Calculations on CaAg2GeS4 (I222) with r2SCAN yield a CBM effective mass of 0.28 m₀.
Calculations on orthorhombic Mg<sub>2</sub>Pd<sub>2</sub>Al (No. 71) (+0.5% uniaxial strain along [001]) with EAM (force field) (remark: doubtful: it relaxed to a cell whose proportions differ from the given one's by over 8%) yield a V/N of 19 Å³/atom.
Calculations on tetragonal Ba<sub>5</sub>Au<sub>2</sub>Sn (No. 140) with r2SCAN yield a Ba 5p electron count per atom (filled states) of 6.0, a barycentre of the filled part of the Ba 5p band referenced to the Fermi energy of -14.47 eV, an Au 5d electron count per atom (filled states) of 9.8, a barycentre of the filled part of the Au 5d band referenced to the Fermi energy of -4.66 eV, a Sn 5s electron count per atom (filled states) of 1.8 and a barycentre of the filled part of the Sn 5s band referenced to the Fermi energy of -6.61 eV.
Calculations on TiGaGe (Cmcm) with isotropic Eliashberg theory in r2SCAN yield an isotropic Eliashberg T<sub>c</sub> (r2SCAN, SOC-corrected where applicable) of 0.4 K.
Calculations on tetragonal MgAl<sub>2</sub>GeN<sub>4</sub> (No. 121) with r2SCAN yield an electron DOS mass m<sub>de</sub> of 0.35 m₀, an effective density of states in the conduction band at room temperature of 5.2e+18 cm⁻³, a splitting between the lowest and second-lowest conduction bands of 0.11 eV, a hole eff. mass of 2.0 m₀, a density-of-states mass m<sub>d</sub>* for holes of 6.4 m₀ and a valence-band effective DOS at room temperature of 4.1e+20 cm⁻³.
Calculations on orthorhombic V<sub>4</sub>FeRu<sub>3</sub> (No. 47) with r2SCAN yield a density of states at the Fermi level of 0.98 per eV per atom.
Calculations on monoclinic Ti<sub>3</sub>TaW (No. 12) with r2SCAN yield an electronic density of states N(E<sub>F</sub>) with SO coupling of 1.20 per eV per atom and an E<sub>coh</sub> with spin-orbit coupling of 5.79 eV atom⁻¹.
With r2SCAN+U, we obtain for monoclinic Mn<sub>11</sub>Fe(PO<sub>4</sub>)<sub>12</sub> (No. 6) a valence-band effective DOS at room temperature of 9.8e+19 cm⁻³, a VB1–VB2 splitting in the spin channel of the VBM of 0.04 eV and a magnitude of the VBM offset between spin channels of 0.03 eV.
Calculations on tetragonal ScAu<sub>2</sub> (No. 139) with r2SCAN yield an electronic density of states N(E<sub>F</sub>) with SO coupling of 0.34 per eV per atom.
Calculations on the (100) surface of Sc4Ag2GaAl (P4/mmm) with r2SCAN yield a specific surface energy of 1.3 J m⁻².
Calculations on orthorhombic Ge<sub>4</sub>Se<sub>3</sub>S (No. 31) with HSE06 + SOC yield an intrinsic a-axis conductivity per unit relaxation time (σ<sub>a</sub>/τ) at T = 600 K of 0.00032 ×10¹⁸ per Ω m s, an intrinsic a-axis conductivity per unit relaxation time (σ<sub>a</sub>/τ) at T = 900 K of 0.024 ×10¹⁸ per Ω m s, an undoped electrical conductivity over relaxation time along the b axis at 600 K of 0.00018 ×10¹⁸ per Ω m s, an undoped electrical conductivity over relaxation time along the b axis at 900 K of 0.014 ×10¹⁸ per Ω m s, a σ<sub>c</sub>/τ (undoped, 600 K) of 0.00012 ×10¹⁸ per Ω m s and a σ<sub>c</sub>/τ (undoped, 900 K) of 0.0093 ×10¹⁸ per Ω m s.
Calculations on Cu5P (C2/m) with r2SCAN yield a resistivity × MFP, worst axis of 12.9 ×10⁻¹⁶ Ω m².
With r2SCAN+rVV10, we obtain for orthorhombic Ca<sub>6</sub>SbAs<sub>3</sub> (No. 36) an electron DOS mass m<sub>de</sub> of 0.37 m₀, an effective density of states in the conduction band at room temperature of 5.7e+18 cm⁻³, a splitting between the lowest and second-lowest conduction bands of 0.30 eV, a hole eff. mass of 1.2 m₀, a density-of-states mass m<sub>d</sub>* for holes of 2.4 m₀ and a valence-band effective DOS at room temperature of 9.4e+19 cm⁻³.
With r2SCAN+rVV10, we obtain for tetragonal Er<sub>4</sub>GeSe<sub>3</sub> (No. 139) a formation energy from the elements of -1.9 eV atom⁻¹.
With r2SCAN+rVV10 with HSE06 band edges, we obtain for a sulfur vacancy defect (Vac<sub>S</sub>) in orthorhombic Bi<sub>3</sub>GaS<sub>6</sub> (No. 36) (site 8b at 0.16 0.03 0.29) (remark: further charges may be stable) an E(+2/0) - E<sub>VBM</sub> of 1.59 eV and an E<sub>CBM</sub> - E(+2/0) of 0.56 eV.
With r2SCAN, we obtain for monoclinic K<sub>3</sub>LiPtO<sub>4</sub> (No. 15) a CBM effective mass of 22.00 m₀.
Calculations on tetragonal YAu<sub>2</sub>Si<sub>2</sub> (No. 139) with PBEsol + SOC yield a plasma frequency along the a axis of 4.8 eV and a plasma energy along the c axis of 4.8 eV.
Calculations on monoclinic K<sub>3</sub>Nb<sub>2</sub>AsSe<sub>11</sub> (No. 9) with r2SCAN+rVV10 yield a V/N of 28 Å³/atom. When it is measured, the volume is 27.76 Å³/atom (diffraction).
With r2SCAN+U+rVV10, we obtain for triclinic KAg<sub>2</sub>MoBr<sub>8</sub> (No. 2) a Mo local moment of 2.12 μ_B.
With HSE06, we obtain for n-type conduction in xenotime TmPO<sub>4</sub> a Seebeck coefficient at 600 K and a carrier concentration of 1e+18 cm⁻³ of -630 uV/K, a Seebeck coefficient at 600 K and a carrier concentration of 1e+19 cm⁻³ of -436 uV/K, a Seebeck coefficient at 600 K and a carrier concentration of 1e+20 cm⁻³ of -269 uV/K and a Seebeck coefficient at 600 K and a carrier concentration of 1e+21 cm⁻³ of -144 uV/K.
Calculations on wolframite-type GaTaO<sub>4</sub> (at 300 K) with r2SCAN yield a frequency at 50% cumulative lattice thermal conductivity of 72 cm^-1 and a frequency at 90% cumulative lattice thermal conductivity of 280 cm^-1.
With r2SCAN+rVV10, we obtain for trigonal Ba<sub>6</sub>N<sub>3</sub>H<sub>2</sub>Cl (No. 164) an E above hull of 14 meV per atom, an atomisation energy per atom of 3.84 eV atom⁻¹ and a density of 5.05 g/cm^3.
Calculations on rhombohedral RbIn<sub>3</sub>Cr<sub>2</sub>O<sub>8</sub>(OH)<sub>6</sub> (No. 166) with r2SCAN yield a maximum polar-mode LO frequency ω<sub>LO</sub> of 3637 cm^-1.
Calculations on monoclinic BiInTa<sub>2</sub>O<sub>8</sub> (No. 13) with r2SCAN yield a stabilization energy due to electron self-trapping of 0.16 eV, an electron polaron level below the CBM of 0.74 eV and an energy level below the CBM of an electron self-trapped on Ta of 0.74 eV.
With r2SCAN+rVV10, we obtain for chalcopyrite LiInTe2 (I-42d) a bulk modulus of 28 GPa.
With r2SCAN, we obtain for cubic Li<sub>2</sub>YIn (No. 225) a λ at the reflectance dip of 650 nm and a reflectance at the dip of 42 %.
Calculations on hexagonal Ba<sub>3</sub>Mn<sub>2</sub>ZrO<sub>9</sub> (No. 194) with r2SCAN+U yield an average Bader volume per Ba atom of 21.5 Å^3, an average Bader volume per Mn atom of 6.7 Å^3, an average Bader volume per Zr atom of 9.8 Å^3 and an average Bader volume per O atom of 12.5 Å^3.
Calculations on tetragonal Y<sub>2</sub>Ni<sub>3</sub>PdAs<sub>4</sub> (No. 115) with r2SCAN yield a barycentre of the filled part of the As 4s band referenced to the Fermi energy of -12.08 eV, an As 4p electron count per atom (filled states) of 3.7 and a barycentre of the filled part of the As 4p band referenced to the Fermi energy of -4.54 eV.
With MACE-MPA-0 (machine-learned potential), we obtain for Sr2AgSb (R-3m) (remark: without LO-TO splitting) a highest phonon wavenumber at q = 0 (without LO–TO splitting) of 109 cm^-1.
Calculations on monoclinic C<sub>9</sub>H<sub>11</sub>FN<sub>2</sub>O<sub>5</sub> (No. 4) with r2SCAN+rVV10 yield an effective hole mass parallel to a of 9.2 m₀, a hole effective mass along the b axis of 13 m₀ and a hole effective mass m<sub>h</sub>* normal to the (001) plane of 44 m₀.
With r2SCAN+rVV10 with HSE06 band edges, we obtain for a zinc antisite on the selenium site (Zn<sub>Se</sub>) in tetragonal MgZnSe<sub>2</sub> (No. 115) (remark: further charges may be stable) a number of singly occupied orbitals in the +4 charge state of 0.00, a number of singly occupied orbitals in the +2 charge state of 0.00, a number of singly occupied orbitals in the +1 charge state of 1, a number of singly occupied orbitals in the 0 charge state of 0.00 and a number of singly occupied orbitals in the -1 charge state of 1.
Calculations on Y6NiGe2 (P-62m) with r2SCAN yield a DOS within ~0.2 eV of E<sub>F</sub> of 1.327 states/eV per atom.